Simulation summary

With r2SCAN, we obtain for Ga3Au2Y3 (Cmcm) a formation energy of -0.9 eV per atom.

Calculations on PbBiO5N (Cm) with HSE06 yield a calculated least direct gap of 3.23 eV, a calculated band gap with spin-orbit coupling of 3.13 eV and a calculated least direct gap with spin-orbit coupling of 3.13 eV.

Calculations on FeZrGe2 (Cmce) with r2SCAN yield a calculated band gap of 0.0 eV.

Calculations on Ta2O5 (C2/m) (at 300 K) with r2SCAN yield a cubic forces at classical thermal displacements percent of harmonic of 13, a four phonon percent of heat carrying phonons scattering of 11 and a tunnelling percent of conductivity of 4.

With r2SCAN, we obtain for the GaAs/a-Zr0.6Hf0.4O2 interface (remark: a learned potential made the glass; this method failed its lab check) an insulator density of 6.857 g/cm³ and an insulator's optical permittivity of 4.459.

Calculations on amorphous HfAlSrOxNy (Hf:Al:Sr = 53:34:13, O:N = 54:46) with r2SCAN+rVV10 (remark: a learned potential made the glass) yield a density of 7.092 g/cm³, a Young's modulus of 138.002 GPa, a mean coordination of the cations of 5.260, a mean bond length of 2.131 Å and a formation energy of -2.548 eV/atom.

With r2SCAN with HSE06 band edges, we obtain for O vacancy in AlGeO3 (P-31m) a unpaired electrons (charge +2) of 0.00, a unpaired electrons (charge +1) of 1 and a unpaired electrons (charge 0) of 0.00.

Calculations on the (110) surface of Mg2Rh3Zn (Cmmm) (ending in half a plane of Rh over Mg, Rh and Zn) with r2SCAN yield a surface energy of 1.9 J/m².

Calculations on V2Co3Pt4 (C2/m) with r2SCAN yield a mean Bader basin volume (V) of 9.2 Å³, a mean Bader basin volume (Co) of 10.8 Å³ and a mean Bader basin volume (Pt) of 17.4 Å³.

Calculations on neutral V_Si (site 2 of 7) in TiSi7C8 (Cm) (supercell of 32 atoms) with r2SCAN (remark: doubtful: the cell, or its vacuum, may be too small for this result) yield a mean outward shift of the defect site's first shell of neighbours of 0.609 Å and a largest shift of a host atom of 1.173 Å.

Calculations on Pb4Sr5 (Pnma) with HSE06 yield a calculated band gap of 0.0 eV.

With r2SCAN+rVV10, we obtain for a neutral K vacancy in Cs3KS2 (P-4m2) (24-atom cell) a net spin moment of the cell of 1 μB and a largest spin moment on one atom of 0.168 μB.

With HSE06, we obtain for γ-tungsten(VI) oxide (remark: doubtful) a volume of 14 Å³ per atom. Experiment gives it a volume of 13.22 Å³/atom (diffraction).

With MACE-MPA-0 (machine-learned potential), we obtain for ZrYBa2O6 (C2/m) ((010)-plane biaxial strain: +0.75%) a volume of 17 Å³ per atom.

With r2SCAN+rVV10, we obtain for Cu2O(111)/ZnGa2O4(111), coincidence cell 2 a work of separation of 1.90 J/m², a shortest distance across of 1.88 Å and an interface dipole of 0.748 eV.

With HSE06, we obtain for (NH4)2PO3F·H2O (P21/c) a calculated band gap of 6.8 eV.

With r2SCAN + spin-orbit coupling, we obtain for mobile electrons in Lu2BaO4 (Fd-3m) a Seebeck coefficient at 600 K (doping 1e+18 per cm³) of -470 μV/K, a Seebeck coefficient at 600 K (doping 1e+19 per cm³) of -276 μV/K and a Seebeck coefficient at 600 K (doping 1e+20 per cm³) of -109 μV/K.

With r2SCAN, we obtain for the O 1s level in GaIn7O12 (C2/c) (reference: IrO2, in space group 136) a binding energy from the valence band top of 527.96 eV, a binding energy shift of -2.04 eV, an initial state part of the shift of -3.37 eV and a screening part of the shift of 1.34 eV.

Calculations on La2Pt3AuAl4 (P-4m2) with r2SCAN yield a formation energy of -1.1 eV per atom.

Calculations on Zn4CuMn (P4/mmm) with r2SCAN yield a plasma frequency of 7.22 eV, a rms Fermi velocity of 9.63 ×10⁵ m/s, a resistivity times mean free path of 10.1 ×10⁻¹⁶ Ω m², a lowest plasma frequency of 6.96 eV, a highest plasma frequency of 7.34 eV and a resistivity times mean free path along best axis of 9.54 ×10⁻¹⁶ Ω m².

With TASK, we obtain for Ru2LaSiP (I4mm) a density of states within about 0.2 eV of the Fermi level of 0.380 states/eV per atom.

With r2SCAN+rVV10, we obtain for C2H5N3OS (P21/c) a mean phonon frequency (C) of 906 cm-1, a mean phonon frequency (H) of 1690 cm-1, a mean phonon frequency (O) of 459 cm-1, a mean phonon frequency (N) of 715 cm-1 and a mean phonon frequency (S) of 237 cm-1.

With HSE06+D3, we obtain for C10H6S2 (P-1) (at a pressure of 1.5 GPa) a calculated smallest direct gap of 3.162 eV.

With r2SCAN+rVV10, we obtain for C14H13N4O6V (P-1) a mean Bader basin volume (V) of 7.4 Å³, a mean Bader basin volume (C) of 9.4 Å³, a mean Bader basin volume (O) of 15.7 Å³, a mean Bader basin volume (N) of 10.7 Å³ and a mean Bader basin volume (H) of 6.2 Å³.

With r2SCAN+rVV10, we obtain for Lu2SiAt2 (R-3m) a volume of 32 Å³ per atom.

Calculations on a neutral Cu vacancy (9-fold site) in AgCu2Al (P4mm) (32-atom cell, from the pure elements) with PBEsol+D3(BJ) (remark: doubtful: it includes the strain energy of another functional's geometry) yield a formation energy of 1.2 eV.

With r2SCAN, we obtain for YAu2Ga3 (C2/m) an electrons per atom (filled shells, Ga 4p) of 2.2 and a band centre from the Fermi level (filled shells, Ga 4p) of -3.55 eV.

Calculations on NbTaAg6S8 (P-4m2) with r2SCAN+rVV10 yield a bulk over shear modulus of 2.39, a longitudinal sound speed of 3.01 km/s, a transverse sound speed of 1.56 km/s, a mean sound speed of 1.75 km/s, a Debye temperature of 173 K and a minimum lattice thermal conductivity of 0.38 W/(m K).

Calculations on Fr2PS5 (P-1) with r2SCAN+rVV10 yield a field gradient Vzz (P) of 4.44 ×10²¹ V/m² and a field gradient's asymmetry (P) of 0.29.

With r2SCAN+rVV10, we obtain for AgBaSe2 (P4/nmm) a field gradient Vzz (Ag) of -0.30 ×10²¹ V/m², a field gradient's asymmetry (Ag) of 0.00, a field gradient Vzz (Ba) of -2.62 ×10²¹ V/m², a field gradient's asymmetry (Ba) of 0.00, a quadrupole coupling size (Ba) of 14.9 MHz and a highest NQR line (Ba) of 7.46 MHz.

With HSE06 + spin-orbit coupling, we obtain for hole transport in Mo2ZnO7 (P21) a Seebeck coefficient at 900 K (doping 1e+18 per cm³) of 842 μV/K, a Seebeck coefficient at 900 K (doping 1e+19 per cm³) of 643 μV/K, a Seebeck coefficient at 900 K (doping 1e+20 per cm³) of 445 μV/K and a Seebeck coefficient at 900 K (doping 1e+21 per cm³) of 248 μV/K.

With r2SCAN, we obtain for CuY3SiS7 (P63) (calculated at 600 K) a median free path (heat carriers) of 16 nm, a median speed (heat carriers) of 2.8 km/s and a median lifetime (heat carriers) of 5.0 ps.